Simulation summary

ZrIrCoAl (F-43m), -1.2% biaxial strain in the (001) plane by PBEsol+DMFT => electronic heat capacity coefficient γ 20.052 mJ/(mol K²)
Ni3Sn (P63/mmc) by PBEsol+DMFT => electronic heat capacity coefficient γ 7.272 mJ/(mol K²); vs lab value: Sommerfeld coefficient 9 mJ/(mol K²) (from the heat capacity, on a polycrystal)
RuSi (Pnma) by PBEsol+DMFT => electronic heat capacity coefficient γ 3.836 mJ/(mol K²)
InCo (Pm-3m) by PBEsol+DMFT => electronic heat capacity coefficient γ 9.956 mJ/(mol K²)
Pd2Te (I4/mmm), (001) surface, 4.1 Å film by PBEsol+DMFT => electronic heat capacity coefficient γ 2.247 mJ/(mol K²)
PdAu4Ag (F-43m) by PBEsol+DMFT => electronic heat capacity coefficient γ 4.008 mJ/(mol K²)
Hf4RhIn (P4/mmm) by PBEsol+DMFT => electronic heat capacity coefficient γ 10.614 mJ/(mol K²)
Co3Ni (R-3m), +1.5% biaxial strain in the (0001) plane by PBEsol+DMFT => electronic heat capacity coefficient γ 59.12 mJ/(mol K²)